PtAg3Cl8 (C222, No. 21)
functional: r²SCAN+rVV10
total spin moment (SOC included): 0.19 μB per formula unit

HfSc5N6 (C2/m, No. 12)
functional: r²SCAN
shortest Hf–N bond length: 2.22 Å
shortest Sc–N bond length: 2.25 Å

InAgCa4N2 (Amm2, No. 38)
functional: r²SCAN
remark: metallic, and in good metals electrons carry most of the heat
K/G: 1.93
speed of sound (longitudinal): 4.55 km s⁻¹
transverse sound velocity: 2.52 km s⁻¹
average sound velocity: 2.81 km s⁻¹
θ_Debye: 302 K
amorphous limit of the lattice thermal conductivity: 0.69 W/m·K

delafossite silver indium oxide (R-3m, No. 166)
functional: BLYP
mean atomic volume: 16 A^3/atom
lab value: volume 14.63 Å³/atom (diffraction)